{"compound": "NiAs-type CrSb", "experiment": "formation enthalpy -6 kJ/mol (at 298 K, by direct synthesis calorimetry)", "method": "DFT (r2SCAN)", "formation energy from the elements [eV atom⁻¹]": -0.15}
{"compound": "Y5Pd4Au", "space_group": "P4/mmm", "method": "DFT (r2SCAN)", "ħω_p [eV]": 5.57, "RMS Fermi velocity [×10⁵ m/s]": 6.56, "interconnect figure of merit ρλ [×10⁻¹⁶ Ω m²]": 10.9, "minimum unscreened plasma frequency [eV]": 5.55, "largest principal value of ω_p [eV]": 5.60, "ρλ product along the best axis [×10⁻¹⁶ Ω m²]": 10.5}
{"compound": "Ta6WMo5", "space_group": "Immm", "method": "DFT (r2SCAN)", "interband part of Im ε(ω) at a photon energy of 0.5 eV": 43, "interband part of Im ε(ω) at a photon energy of 0.75 eV": 31, "interband part of Im ε(ω) at a photon energy of 1 eV": 27, "interband part of Im ε(ω) at a photon energy of 1.25 eV": 27, "interband part of Im ε(ω) at a photon energy of 1.5 eV": 21, "interband part of Im ε(ω) at a photon energy of 2 eV": 15}
{"compound": "Pb7S3Se3Te", "space_group": "R3m", "system": "+2% (0001) biaxial strain", "method": "hybrid DFT (HSE06)", "calculated lowest direct band-gap energy E_dir [eV]": 0.854}